DFT results

compound	symmetry	case	experiment	method	result
Mo₃Rb₂As₃	P6̄m2	-	-	r²SCAN+rVV10	ħω_p (max) 2.56 eV; ratio of the largest to the intermediate principal plasma frequency 3.9
Ti₃W₅	R32	-	-	DFT (PBEsol)	lowest zone-centre optic mode frequency (negative when imaginary) 92.62 cm-1; ρab (phonon-limited, 300 K) 137.6 μΩ cm; phonon-limited electrical resistivity ρc at 300 K 140.1 μΩ cm; EPC constant λ 0.623; 300 K electron mean free path 1.535 nm
rock-salt PbSe	Fm3̄m	-	band gap = 0.26 eV (295 K, optical absorption edge)	GW (G0W0 from PBE)	calculated E_gap 0.37 eV
SrCuScS3	Cmcm	-	-	hybrid DFT (HSE06)	calculated minimum direct band gap 2.13 eV
cubic BAs	F4̄3m	-	a = 4.777 Å, density = 5.22 g/cm³ (zincblende, 300 K)	DFT (PBEsol)	a 4.781 Å; theoretical density 5.212 g/cm^3; mean distance to the closest neighbouring atom 2.070 Å; minimum distance from As to its nearest neighbors 2.070 Å; first-shell As bond distance (max.) 2.070 Å
WZrN	P3m1	keeping the TiWN lattice	-	WC	electronic DOS in a window of about ±0.2 eV centered on the Fermi energy 0.310 states/eV per atom; mean carrier speed at the Fermi energy 6.741 10⁵ m/s
PdCoFe	P3m1	-	-	DFT (PBEsol)	electronic DOS in a window of about ±0.4 eV centered on the Fermi energy 1.171 states/eV per atom; spin polarization near the Fermi level -58.33 %; maximum atom-resolved spin moment 2.703 μ_B
MgCsBr₃	P6₃/mmc	-	-	HSE06@PBE	calculated E_gap 5.41 eV